Formula & Space group & System & Theory & Remark & Result & measured \\
\hline
BaHg$_2$Pb$_2$ intermetallic & I4/mmm & - & PBEsol & - & net magnetization 0.00 μB per atom & - \\
Ga & Cmce & - & PBE & - & cell volume per atom 20.3 Å³/atom & volume = 19.47 Å³/atom (diffraction) \\
Th$_2$MoC$_2$ (thorium molybdenum carbide) & C2/m & - & PET-OMat, quasi-harmonic to first order, on a structure that the potential relaxed and DFT didn't & - & mean linear thermal expansivity at 300 K calculated with a machine-learned force field (MLFF) 6.8 ppm/K; mean linear thermal expansion coefficient from 300 to 1000 K predicted by a machine-learning potential 7.5 ppm/K; average Grüneisen parameter at 300 K from a machine-learning potential 1.26; constant-volume temperature derivative of pressure at 300 K from a machine-learned force field 2.39 MPa/K & - \\
GaAl$_2$PAs$_2$ & P3m1 & - & PBE+D3(BJ) & - & calculated direct gap E$_g$,dir 1.405 eV & - \\
BaOs$_2$O$_6$ (barium osmium oxide) & Amm2 & - & r2SCAN & - & maximum local magnetic moment 0.93 Bohr magnetons; J$_s$ 0.00 T; min(E$_{non}$-FM) − E$_{FM}$ -157 meV per magnetic atom & - \\
NaMnGa$_2$O$_5$ (sodium manganese gallium oxide) & C2/m & double counting: following, kelvin: 600 & PBEsol+DMFT at 600 K & - & relative DMFT spectral weight of the magnetic ions at the poorer gap edge (taken as 0 for no gap or a gap set by a wide band) 60 %; mean persistent Mn moment (DMFT) 3.9 Bohr magnetons & - \\
chalcopyrite silver gallium ditelluride & - & - & r2SCAN+rVV10 & - & crystal density 5.96 g/cm³; energy above the convex hull of competing phases -25 meV atom⁻¹; cohesive energy per atom 3.10 eV per atom & density = 6.05 g/cm³ (chalcopyrite, X-ray), cohesive energy = 2.81 eV per atom (heat of atomization) \\
GaTeBr & Pnnm & - & PBE & - & crystal density 4.19 g/cm³; energy above the convex hull of competing phases -37 meV atom⁻¹; cohesive energy per atom 2.74 eV per atom & GaTeBr (phase not stated): density = 4.83 g/cm³ \\
Sr5CaGe2H4 & Amm2 & - & r2SCANh & - & cell volume per atom 24.6 Å³/atom & - \\
PtCuAl$_2$ intermetallic & P3m1 & - & PBEsol & - & min. optical phonon freq. at Γ (imag. as negative) 80.56 cm^-1; phonon contribution to the basal-plane electrical resistivity at 300 K 9.211 μΩ cm; e-ph resistivity at 300 K (I ∥ c) 7.100 μΩ cm; electron-phonon coupling constant λ 0.311; mean free path of electrons at 300 K 13.60 nm & - \\
MgZn$_2$O$_3$ (magnesium zinc oxide) & P3m1 & +1.5% axial strain in the [0001] direction & PBEsol & - & S-wave velocity of the polycrystalline material 2.961 km/s; elastic-constant Debye temperature T$_D$ 434.9 K & - \\
Li$_9$Nd$_3$Cu$_4$ intermetallic & P4/mmm & - & r2SCAN & - & crystal density 3.80 g/cm³; energy above the convex hull of competing phases 57 meV atom⁻¹; total DOS at the Fermi energy 0.48 per eV per atom & - \\
MgNiGa$_2$ intermetallic & Fm-3m & - & r2SCAN & - & cell volume per atom 14.4 Å³/atom & - \\
high-pressure Ama2 lithium tetrahydridoborate & - & - & r2SCAN+D4 & - & crystal density 0.74 g/cm³; energy above the convex hull of competing phases 20 meV atom⁻¹ & LiBH4 (orthorhombic, Pnma): density = 0.66 g/cm³ \\
MgZn2BN3 & P63mc & - & HSE06 & - & calculated E$_{gap}$ 1.85 eV & - \\
WCo$_2$Ag intermetallic & P4/mmm & - & LDA & - & formation energy per atom 0.38 eV per atom & - \\
magnesium metaborate & I-4 & - & r2SCAN & - & cell volume per atom 8.3 Å³/atom & - \\
titanium(II) selenide & P6$_3$/mmc & (0001)-plane biaxial strain: -1.2% & WC & - & N(E) within ~0.2 eV of E$_F$ 0.510 states/eV per atom & - \\
Sr3Sc2O5I2 & Cmcm & - & r2SCAN+rVV10 & - & crystal density 4.85 g/cm³; energy above the convex hull of competing phases 3 meV atom⁻¹; cohesive energy per atom 5.79 eV per atom & - \\
calcium disilicide & I4/mmm & - & r2SCAN & - & crystal density 2.219 g/cm³; mean distance to the closest neighbouring atom 2.439 angstrom; lattice constant a 4.224 angstrom; c 8.074 angstrom; mean first-shell distance at the Si site 2.186 angstrom & CaSi2 (R-3m): density = 2.5 g/cm³ (298 K) \\
CsMoO$_3$F & Cm & - & r2SCAN & - & crystal density 4.82 g/cm³; energy above the convex hull of competing phases 2 meV atom⁻¹; cohesive energy per atom 5.06 eV per atom & - \\
rutile ruthenia & - & - & r2SCAN & - & N(E) within ~0.2 eV of E$_F$ 0.485 states/eV per atom & - \\
LB4 & P-1 & - & r2SCAN+rVV10 & - & crystal density 2.16 g/cm³; energy above the convex hull of competing phases 44 meV atom⁻¹; cohesive energy per atom 6.30 eV per atom & Li2B4O7 (I41cd): density = 2.44 g/cm³ (single crystal) \\
Sr$_2$ScNbO$_6$ (strontium scandium niobium oxide) & I4/m & - & r2SCAN & - & crystal density 5.19 g/cm³; energy above the convex hull of competing phases -62 meV atom⁻¹; cohesive energy per atom 6.53 eV per atom & - \\
Pd & Fm-3m & +1.5% biaxial strain in the (001) plane & PBEsol & - & phonon contribution to the basal-plane electrical resistivity at 300 K 8.300 μΩ cm; e-ph resistivity at 300 K (I ∥ c) 8.745 μΩ cm; electron-phonon coupling constant λ 0.358; mean free path of electrons at 300 K 7.291 nm & unstrained Pd (Fm-3m): resistivity = 11 μΩ cm (bulk value); unstrained Pd (fcc, Fm-3m): resistivity = 10.8 μΩ cm (273 K) \\
Na$_2$InSn intermetallic & P4/mmm & - & r2SCAN+rVV10 & - & formation energy per atom -0.19 eV per atom & - \\
Fe$_2$SbO$_6$ & P4$_2$/mnm & - & r2SCAN+U & - & crystal density 5.64 g/cm³; energy above the convex hull of competing phases 75 meV atom⁻¹ & - \\
CuSnO$_2$ (copper tin oxide) & P4mm & 2D sheet, 5-layer-thick film & PBE+D3(BJ) & doubtful: the k-mesh, or the interpolation on it, may be too coarse & cleaving energy 0.49 J/m² & - \\
vanadyl molybdate & P4/n & - & r2SCAN+rVV10 & - & crystal density 4.23 g/cm³; energy above the convex hull of competing phases 4 meV atom⁻¹; cohesive energy per atom 5.94 eV per atom & - \\
LaBi$_2$O$_4$I & P4/mmm & - & PBE & - & energy above the convex hull of competing phases -60 meV atom⁻¹ & - \\
calcium dicarbide & I4/mmm & under an applied pressure of 5 GPa & PET-MAD-S 1.6 (machine-learned potential) & - & cell volume per atom 14.9 Å³/atom & CaC2 (P-1) at ambient pressure: volume = 16.32 Å³/atom (diffraction) \\
TiRu2Ta & P4/mmm & - & r2SCAN & - & electron-phonon resistivity at 300 K 36.7 μΩ cm & - \\